Computed values

According to PBEsol+DMFT, Nb2MnFeIr2Al2 (P-4m2) has an electronic heat capacity coefficient γ of 35.080 mJ/(mol K²).
According to PBEsol+DMFT, Mn4GaC2As (P-6m2) has an electronic heat capacity coefficient γ of 103.84 mJ/(mol K²).
According to PBEsol+DMFT, AgCoZnGa (F-43m) has an electronic heat capacity coefficient γ of 13.548 mJ/(mol K²).
At the PBEsol+DMFT level, the (0001) Co2Si3 surface (P-3m1) (thickness t = 9.3 Å) shows an electronic heat capacity coefficient γ of 8.700 mJ/(mol K²).
In experiments on SrVO3 (Pm-3m), the Sommerfeld coefficient is 8.2 mJ/(mol K²) (from about 0.5 to 20 K, by heat-pulse calorimetry, on a polycrystal). According to PBEsol+DMFT, perovskite SrVO3 has an electronic heat capacity coefficient γ of 7.705 mJ/(mol K²).
According to PBEsol+DMFT, BaNbS3 (Pm-3m) has an electronic heat capacity coefficient γ of 3.955 mJ/(mol K²).
According to PBEsol+DMFT, LaCoSn6 (P4/mmm) has an electronic heat capacity coefficient γ of 19.256 mJ/(mol K²).
According to PBEsol+DMFT, Nb4WAl (C2/m) has an electronic heat capacity coefficient γ of 16.932 mJ/(mol K²).
At the PBEsol+DMFT level, Ta2Mo2S7Se (P3m1) shows an electronic heat capacity coefficient γ of 15.10 mJ/(mol K²).
According to PBEsol+DMFT, NbWCo10 (P312) (under 1.5 GPa pressure) has an electronic heat capacity coefficient γ of 86.62 mJ/(mol K²).
At the PBEsol+DMFT level, LaCoPbGeSi (Imm2) shows an electronic heat capacity coefficient γ of 5.385 mJ/(mol K²).
According to PBEsol+DMFT, Co2VSiGe (Cmcm) has an electronic heat capacity coefficient γ of 29.895 mJ/(mol K²).
According to PBEsol+DMFT, Sc5RhPd4 (P4/mmm) has an electronic heat capacity coefficient γ of 14.18 mJ/(mol K²).
At the PBEsol+DMFT level, Fe2NiB (Pnma) shows an electronic heat capacity coefficient γ of 39.160 mJ/(mol K²).
At the PBEsol+DMFT level, V2Sn (I4/mmm) (+2% biaxial strain parallel to (100)) shows an electronic heat capacity coefficient γ of 6.006 mJ/(mol K²).
According to PBEsol+DMFT, Sc2TaRu3Si3 (Amm2) has an electronic heat capacity coefficient γ of 7.587 mJ/(mol K²).